Calculated properties

| Compound | Space group | Case | Method | Remark | Result | experiment |
|---|---|---|---|---|---|---|
| CaZnOS | P6$_3$mc | - | r2SCANh | - | lattice parameter a 3.751 angstrom; lattice parameter c 11.322 angstrom | a = 3.757, c = 11.404 Å |
| BaYAgS$_3$ | P2$_1$/m | - | r2SCAN+rVV10 shifted to the HSE06 gap | - | calculated absorption onset relative to the band gap 0.60 eV; absorption threshold for vertical transitions at α = 10 μm⁻¹ 3.76 eV; absorption coefficient at 589 nm from direct transitions 0.022 per μm; photovoltaic efficiency limit of a 0.5 μm film from direct optical transitions 7.7 % | - |
| BaSr2LaPt | P4/mmm | - | DFT-r2SCAN | - | Ba 5d contribution to N(E$_F$) in states per eV per Ba atom 1.07; Sr 4d contribution to N(E$_F$) in states per eV per Sr atom 0.48; La 5d contribution to N(E$_F$) in states per eV per La atom 1.05; La 4f contribution to N(E$_F$) in states per eV per La atom 0.091; Pt 5d contribution to N(E$_F$) in states per eV per Pt atom 0.088 | - |
| Nb3Ru2Mo4 | P-3m1 | - | DFT-HSE06 | - | calculated VBM–CBM gap 0.00 eV | - |
| Ba$_2$YAlTe$_5$ | Cmc2$_1$ | - | r2SCAN+rVV10 | - | average Bader charge of Ba 1.41 e; average Bader charge of Y 1.86 e; average Bader charge of Al 1.94 e; average Bader charge of Te -1.33 e | - |
| Au$_2$S | Cmcm | - | DFT-r2SCAN | - | calculated minimum direct band gap with spin-orbit coupling 0.61 eV | - |
| IrSF | R3m | - | r2SCAN+rVV10 | - | effective mass of electrons 2.20 m_0 | - |
| RhPt$_2$ZnO$_6$ | Cmmm | Au replacing Pt, substituted fraction x = 1/6 | BEEF-vdW | doubtful: it includes the strain energy of another functional's geometry | substitutional energy 1.99 eV | - |
| amorphous Ge25Se50Te25 | - | - | r2SCAN+rVV10 | a learned potential made the glass | density 4.62 g/cm3 | - |
| LuBi(BO$_3$)$_2$ | R$\bar{3}$ | Be replacing B, optimal growth conditions for forming the defect | r2SCAN with HSE06 band edges | - | charge-state -1 formation energy (E$_F$ at the VB maximum) 2.69 eV | - |
| InP | - | $\mathrm{Hf_{i}}$ migration, net charge +4 | DFT-r2SCAN | - | E$_m$ (3D) 2.47 eV | - |
| TiVMn$_2$ | P4/mmm | - | DFT-r2SCAN | - | net spin moment 0.24 μB per atom | - |
| NaScCl$_4$ | Pbcn | - | r2SCAN+rVV10 | - | elastic stiffness constant C$_{44}$ 12.7 GPa; elastic stiffness constant C$_{55}$ 14.1 GPa; elastic stiffness constant C$_{66}$ 8.0 GPa | - |
| stannite-type Cu$_2$ZnSnSe$_4$ | - | - | DFT-r2SCAN | - | real relative permittivity (n² − k²) at 633 nm 7.0; ε″(633 nm) 3.8 | - |
| RbInMo$_2$O$_8$ | Pnma | - | DFT-r2SCAN | - | effective mass of electrons 3.90 m_0 | - |
| ZrMoCN | P31m | - | DFT-PBEsol | - | bulk modulus B 255 GPa | - |
| Cr$_3$Ni$_{12}$Al | P4/mmm | - | r2SCAN with spin–orbit coupling | - | spin magnetization μ₀M 0.38 T | - |
| Pd$_7$Cu$_4$Zn | P$\bar{3}$m1 | - | DFT-r2SCAN | - | ρ × λ (worst axis) 17.2 ×10⁻¹⁶ Ω m² | - |
| MgScIrNi | F$\bar{4}$3m | - | HISS | - | elastic stiffness constant C$_{44}$ 80.73 GPa; Poisson's ratio (Voigt–Reuss–Hill average) 0.344; isotropic aggregate V$_P$ 4.832 km/s; transverse elastic wave velocity in the polycrystal 2.353 km/s; Debye temperature from elastic wave velocities 318.6 K | - |
| YRh$_2$Zn$_4$ | P4$_2$/mnm | (100) slab, slab thickness = 7.4 Å | DFT-r2SCAN | - | surface energy γ 1.60 J m⁻² | - |
| β-Si3N4 | P63/m | Si on N's site next to a vacancy of N | DFT-r2SCAN | - | (+3/+2) defect level above the top of the valence band -0.37 eV; (+2/+1) defect level above the top of the valence band 0.96 eV; (+1/0) defect level above the top of the valence band 1.30 eV; (0/-2) defect level above the top of the valence band 2.97 eV; (-2/-3) defect level above the top of the valence band 4.74 eV | - |
| Ta$_5$AgIn$_4$ | P4/mmm | under an applied pressure of 4 GPa | DFT-r2SCAN | - | calculated VBM–CBM gap 0.00 eV | - |
| Y$_2$AuSn | P2$_1$/m | - | DFT-r2SCAN | - | lightness (L*) 74; colour parameter a* 1; b* value 10; chroma C* 10 | - |
| antiperovskite Sr3SnO | Pm-3m | -3% biaxial strain in the (001) plane | DFT-r2SCAN | - | reflectance at 589 nm 33.22 %; refractive index at 589 nm 3.181; extinction coefficient at 589 nm 1.254; refractive index at 193 nm 1.051; extinction coefficient at 193 nm 1.359 | - |